Simulation summary

N2H9InP2O8 in Fdd2 / r2SCAN / volume: 8.9 Å³ per atom [experimental value: volume 8.87 Å³/atom (295 K, diffraction)]
ScCaS₂F in P4/nmm / HSE06 / theoretical least direct gap: 1.09 eV / theoretical band gap with spin-orbit coupling: 1.02 eV